First-principles data

formula & symmetry & case & method & remark & result & experimental value \\
\hline
Lu2CCl2 & R-3m & - & r2SCAN+rVV10 & - & EFG V$_{zz}$ (Lu) 3.19 ×10²¹ V/m²; EFG asymmetry parameter η at the Lu site 0.00; Lu NQCC (absolute value) 269 MHz; highest pure quadrupole resonance frequency of lutetium 57.7 MHz; EFG V$_{zz}$ (C) 0.136 ×10²¹ V/m²; EFG asymmetry parameter η at the C site 0.00 & - \\
lithium praseodymium oxide LiPrO$_2$ & P2$_1$/c, no. 14 & Pr monovacancy ($\mathrm{V_{Pr}}$) & r2SCAN with HSE06 band edges & further charges may be stable & E$_{ZPL}$ (electron capture, initial charge -2) 3.46 eV; lattice reorganization energy λ (e⁻ capture, initial q = -2) 1.27 eV; average phonon energy for electron capture in charge state -2 42 meV; S (Huang–Rhys, lower bound) for e⁻ capture at q = -2 29.9; classical barrier for electron capture by multiphonon emission at a center of charge -2 0.94 eV; free-to-bound emission peak (radiative electron capture, initial q = -2) 2.19 eV & - \\
K2PtCl6-type Cl$_6$Rb$_2$Te & - & - & r2SCAN+rVV10 shifted to the HSE06 gap & - & refractive index in the long-wavelength limit 2.00; electronic part of the relative permittivity (ε$_{el}$) 3.99; index of refraction at 589 nm 2.10; Abbe number 11; threshold energy for direct absorption of 1 per micrometer 3.45 eV; theoretical E$_{onset}$ − E$_g$ 0.28 eV & refractive index 1.867 (powder, at 589 nm, grain immersion in white light) \\
SiHF3 & Cmc21 & at 4.5 GPa & DD-r2SCANH & - & theoretical energy band gap 13.7 eV & - \\
B2 HfRu & Pm-3m, no. 221 & - & r2SCAN+SOC & The undoped crystal's own electrons and holes change the coefficient by 10 μV/K or more up to 10²¹ per cm³ at 300 K, up to 10²¹ at 600 K and up to 10²¹ at 900 K, and the second set's often at heavier doping and lower temperature too. Those values hang on the overlap, and on giving electrons and holes the same relaxation time & thermoelectric power of the undoped crystal at 300 K with density-of-states scattering 4 μV K⁻¹; thermoelectric power of the undoped crystal at 600 K with density-of-states scattering 11 μV K⁻¹; thermoelectric power of the undoped crystal at 900 K with density-of-states scattering 19 μV K⁻¹ & - \\
calcium silver fluoride CaAg$_2$F$_8$ & I422, no. 97 & holes & r2SCAN+SOC & - & absolute Seebeck coefficient S(T = 600 K) at doping level N = 1e+18 cm⁻³ 811 μV K⁻¹; absolute Seebeck coefficient S(T = 600 K) at doping level N = 1e+19 cm⁻³ 613 μV K⁻¹; absolute Seebeck coefficient S(T = 600 K) at doping level N = 1e+20 cm⁻³ 416 μV K⁻¹; absolute Seebeck coefficient S(T = 600 K) at doping level N = 1e+21 cm⁻³ 228 μV K⁻¹ & - \\
zirconium palladium germanide ZrPdGe & Pnma, no. 62 & - & MACE-MPA-0 (machine-learned potential) & - & formation energy from the elements -0.9 eV/atom & - \\
zirconium manganese germanide ZrMn$_2$Ge$_2$ & I4/mmm, no. 139 & - & r2SCAN & - & formation energy from the elements -0.4 eV/atom & - \\
AgZn2ScO4 & P-3m1 & - & HSE06 & - & theoretical smallest valence-to-conduction band separation at the same k-point 3.16 eV; theoretical electronic band gap E$_g$ with SOC included 2.80 eV & - \\
BaAgAsTe3 & P2_1/m & - & r2SCAN+rVV10 shifted to the HSE06 gap & - & theoretical E$_{onset}$ − E$_g$ 0.81 eV; threshold energy for direct absorption of 10 per micrometer 1.87 eV; coefficient of direct absorption for 589 nm light 24 per μm; η$_{max}$ of an ideal 0.5 μm thick solar cell (direct transitions only) 12.0 % & - \\
a-Ge$_{26}$As$_{39}$S$_{35}$ & - & - & r2SCAN+rVV10 & a learned potential made the glass & specific heat capacity in the harmonic approximation at 100 K 0.244 J/(g K); specific heat capacity in the harmonic approximation at 150 K 0.312 J/(g K); specific heat capacity in the harmonic approximation at 200 K 0.350 J/(g K); specific heat capacity in the harmonic approximation at 250 K 0.372 J/(g K); specific heat capacity in the harmonic approximation at 300 K 0.385 J/(g K); specific heat capacity in the harmonic approximation at 400 K 0.400 J/(g K) & - \\
S$_4$Se$_2$Sn$_2$Zr & P3m1, no. 156 & under 4 GPa pressure & r2SCAN+D3(BJ) & - & lattice constant a 3.656 Å; lattice constant c 16.88 Å; D$_{calc}$ 5.224 g/cc; avg. NN distance r$_{NN}$ 2.575 Å; shortest Zr–neighbor distance in the first coordination shell 2.535 Å; first-shell Zr bond distance (max.) 2.667 Å & - \\